Computed values

At the GGA-PBEsol level, InGaBSb3 (space group Imm2) shows a D(E) averaged from about 0.2 eV below to about 0.2 eV above EF of 0.089 states/eV per atom, a Hill-averaged shear modulus GH of 28.55 GPa, a Young's modulus E in the Hill approximation of 73.73 GPa, a ν (Hill average) of 0.291, a Vickers hardness predicted by an empirical model of 4.311 GPa and a longitudinal wave speed cL in a polycrystal of 4.069 km s⁻¹.
According to r²SCAN, the (100) facet of Ru-Cu-Al compound Ru2CuAl3 (space group P4/nmm) (t_film = 6.3 Å) has a D(E) averaged from about 0.2 eV below to about 0.2 eV above EF of 0.464 states/eV per atom.
According to DFT-LDA, the Ca-Cd-In compound Ca2CdIn (space group P4/mmm) has a D(E) averaged from about 0.2 eV below to about 0.2 eV above EF of 0.571 states/eV per atom and a mean Fermi speed of 5.755 10⁵ m/s.
At the AM05 level, Zr4GeSi (space group I422) (-4.5% equibiaxial strain in (100)) shows a D(E) averaged from about 0.2 eV below to about 0.2 eV above EF of 0.468 states/eV per atom, an elastic strain energy of 72.02 meV/atom and a mean in-plane stress σ∥ (positive = tensile) of -14.07 GPa.
At the SOGGA level, hafnium nitride (HfN) (space group P-62m) (+1.5% equibiaxial strain in (0001)) shows a D(E) averaged from about 0.2 eV below to about 0.2 eV above EF of 0.630 states/eV per atom, an elastic strain energy of 8.127 meV/atom and a mean in-plane stress σ∥ (positive = tensile) of 7.029 GPa.
According to GGA-PBEsol, the Sc-Ru-Co-Ga compound Sc3RuCo2Ga3 (space group P-62m) has a D(E) averaged from about 0.2 eV below to about 0.2 eV above EF of 0.897 states/eV per atom and a spin polarization around the Fermi energy of -7.82 %.
At the r²SCAN level, Ti2Ir2Co2CdGa (space group P-4m2) (constrained to the Ti2Ir2Co2ZnGa lattice) shows a D(E) averaged from about 0.2 eV below to about 0.2 eV above EF of 0.337 states/eV per atom, a spin polarization around the Fermi energy of 57.82 %, a Hill-averaged shear modulus GH of 73.84 GPa, a Young's modulus E in the Hill approximation of 201.3 GPa, an elastic stiffness coefficient c11 of 388.4 GPa and an elastic stiffness coefficient c12 of 120.5 GPa.
At the HSE level, AlB2-type TiB2 (ε = +3.6% along [11-20], all other strain components zero) shows a D(E) averaged from about 0.2 eV below to about 0.2 eV above EF of 0.099 states/eV per atom, an elastic strain energy of 22.65 meV/atom and a uniaxial normal stress (compression negative) of 23.21 GPa.
At the r2SCAN+D3(BJ) level, HfZr2S3Te3 (space group Cm) shows a D(E) averaged from about 0.2 eV below to about 0.2 eV above EF of 0.152 states/eV per atom.
According to r²SCAN, the Au-Cu-Sn compound Au3Cu3Sn2 (space group Pmmm) has a D(E) averaged from about 0.2 eV below to about 0.2 eV above EF of 0.332 states/eV per atom.
At the GGA-PBEsol level, the Au-Cr compound Au4Cr (space group I4/m) (remark: not the ground state) shows a D(E) averaged from about 0.2 eV below to about 0.2 eV above EF of 0.544 states/eV per atom, a spin polarization around the Fermi energy of 37.74 % and a maximum local spin moment of 3.498 μ_B. When Au4Cr (I4/m) is measured, the ordered moment is 3.2 μB (Au4X structure, for Cr, literature magnetic measurement).
According to GGA-PBEsol, the (100) facet of lanthanum manganese ruthenium phosphide (LaMnRuP2) (space group I-4m2) (t_film = 8.0 Å) has a D(E) averaged from about 0.2 eV below to about 0.2 eV above EF of 0.715 states/eV per atom, a spin polarization around the Fermi energy of -13.81 % and a maximum local spin moment of 2.387 μ_B.
According to WC, L10 VPt has a D(E) averaged from about 0.2 eV below to about 0.2 eV above EF of 0.703 states/eV per atom and a mean Fermi speed of 4.492 10⁵ m/s.
According to GGA-PBEsol, the Sc-Rh-Pt compound Sc3Rh2Pt (space group P4/mmm) (-2% equibiaxial strain in (001)) (remark: doubtful: the k-mesh, or the interpolation on it, may be too coarse) has a D(E) averaged from about 0.2 eV below to about 0.2 eV above EF of 0.415 states/eV per atom, an elastic strain energy of 10.32 meV/atom and a mean in-plane stress σ∥ (positive = tensile) of -4.359 GPa.
At the BLYP+SOC level, the Pd-Ni compound PdNi3 (space group P4/mmm) shows a D(E) averaged from about 0.2 eV below to about 0.2 eV above EF of 1.512 states/eV per atom, a maximum local spin moment of 0.661 μ_B and a largest single-atom μ_orb (magnitude) of 0.051 μ_B.
At the v2-sregTM level, WC-type MoC shows a D(E) averaged from about 0.2 eV below to about 0.2 eV above EF of 0.206 states/eV per atom and a mean Fermi speed of 5.659 10⁵ m/s.
At the WC level, scandium gold gallium silicide (Sc3AuGa3Si2) (space group P-62m) shows a D(E) averaged from about 0.2 eV below to about 0.2 eV above EF of 0.546 states/eV per atom.
At the GGA-PBEsol level, LuCoC2 (space group Amm2) shows a D(E) averaged from about 0.2 eV below to about 0.2 eV above EF of 0.397 states/eV per atom.
At the HSE level, Ir6SiGe (space group I-42m) (+1.5% [001] uniaxial strain) shows a D(E) averaged from about 0.2 eV below to about 0.2 eV above EF of 0.433 states/eV per atom, an elastic strain energy of 4.010 meV/atom and a uniaxial normal stress (compression negative) of 6.143 GPa.
At the optB86b-vdW level, Ga3AsSe3Te3 (space group R3m) shows a D(E) averaged from about 0.2 eV below to about 0.2 eV above EF of 0.259 states/eV per atom.
At the GGA-PBEsol level, the (100) facet of Ag-Au-Cu-Sn compound AgAuCuSn (space group P21/m) (t_film = 10.2 Å) (remark: doubtful) shows a D(E) averaged from about 0.2 eV below to about 0.2 eV above EF of 0.384 states/eV per atom.
According to BLYP, VTaCB (space group P-6m2) (constrained to the VTaCN lattice) has a D(E) averaged from about 0.2 eV below to about 0.2 eV above EF of 0.335 states/eV per atom and a mean Fermi speed of 4.363 10⁵ m/s.
At the LAK level, BaTeSe2 (space group P4mm) (remark: doubtful: the k-points may have missed a band edge, or a crossing of bands) shows a D(E) averaged from about 0.2 eV below to about 0.2 eV above EF of 0.015 states/eV per atom.
According to WC, fluorite-type FeSi2 (+1% equibiaxial strain in (111)) has a D(E) averaged from about 0.2 eV below to about 0.2 eV above EF of 0.862 states/eV per atom and a mean Fermi speed of 4.054 10⁵ m/s.
At the HSE level, the W-Ni-Au compound WNi2Au (space group P4/mmm) shows a D(E) averaged from about 0.2 eV below to about 0.2 eV above EF of 0.376 states/eV per atom and a mean Fermi speed of 6.493 10⁵ m/s.
According to HISS, the (110) surface of Ru2CoCuAl2 (space group P4/mmm) (8.2 Å film) has a D(E) averaged from about 0.2 eV below to about 0.2 eV above EF of 0.284 states/eV per atom.
According to SCAN, Ti3C2N (space group I4/mmm) has a D(E) averaged from about 0.2 eV below to about 0.2 eV above EF of 0.247 states/eV per atom.
According to GGA-PBEsol, zirconium ruthenium silicide (Zr4RuSi4) (space group C2/m) has a D(E) averaged from about 0.2 eV below to about 0.2 eV above EF of 0.480 states/eV per atom.
According to LDA (VWN), a thin (001)-oriented layer of titanium germanide (TiGe) (thickness ~9 Å, Hf replacing the outermost Ti atoms) has a D(E) averaged from about 0.2 eV below to about 0.2 eV above EF of 0.401 states/eV per atom.
According to r²SCAN, the Mn-Fe compound MnFe3 (space group P63/mmc) has a D(E) averaged from about 0.2 eV below to about 0.2 eV above EF of 0.667 states/eV per atom, a spin polarization around the Fermi energy of -58.85 % and a maximum local spin moment of 3.793 μ_B.
At the TM level, Ba2IrO4 (space group I4/mmm) (-0.5% uniaxial strain along [110]) shows a D(E) averaged from about 0.2 eV below to about 0.2 eV above EF of 0.538 states/eV per atom, an elastic strain energy of 0.244 meV/atom and a uniaxial normal stress (compression negative) of -0.839 GPa.
At the GGA-PBEsol level, the (101) facet of Ba-Zn compound Ba2Zn (space group I4/mcm) (t_film = 5.5 Å) shows a D(E) averaged from about 0.2 eV below to about 0.2 eV above EF of 1.715 states/eV per atom.